Computed values

Compound, Symmetry, experiment, Method, Volume [Å³ per atom]
FePt5Sb, "P4/mmm, no. 123", -, DFT-r2SCAN, 17
SrCaSi, "Pnma, no. 62", volume = 30.63 Å³/atom (diffraction), r²SCAN+U, 30